How well do first-principles methods describe OsO2 (P42/mnm)?

Highest zone-center phonon (calculated without LO-TO splitting)
- calculated, PET-OMAD-S (machine-learned potential): 729.6 cm⁻¹
- calculated, LDA: 771.5 cm⁻¹
- calculated, MACE-MPA-0 (machine-learned potential): 610.5 cm⁻¹
- calculated, PBEsol: 741 cm⁻¹
- calculated, PBE: 690.1 cm⁻¹
- calculated, r2SCAN: 726.7 cm⁻¹
- expt.: 727 cm⁻¹ (rutile, B2g, highest of Raman-active modes only, Raman scattering)
- expt.: 726 cm⁻¹ (single crystal, polarized Raman)

Entropy at 300 K
- calculated, PET-OMAD-S (machine-learned potential): 52.68 J/(K mol OsO2)
- calculated, PBEsol: 52.14 J/(K mol OsO2)
- expt.: 49.8 J/(mol K) (standard entropy, 298.15 K)
- expt.: 12.4 cal/(mol K) (standard entropy, 298 K)
- expt.: 51.882 J/(mol K) (standard entropy, 298 K)

Lattice constant c
- calculated, PBEsol: 3.184 Å
- calculated, r²SCAN+D3: 3.19 Å
- calculated, HSEsol: 3.155 Å
- calculated, vdW-DF2: 3.285 Å
- calculated, r2SCAN: 3.193 Å
- calculated, r²SCANh: 3.184 Å
- calculated, PBE: 3.207 Å
- calculated, AM05: 3.175 Å
- calculated, r²SCAN0: 3.173 Å
- calculated, optB86b-vdW: 3.208 Å
- calculated, HSE06: 3.171 Å
- calculated, HSE06+D3: 3.162 Å
- calculated, LDA: 3.164 Å
- calculated, PBE0: 3.173 Å
- expt.: 3.19 Å (tetragonal)
- expt.: 3.184 Å
- expt.: 3.196 Å (rutile type)
- expt.: 3.2 Å (C4 (rutile) type)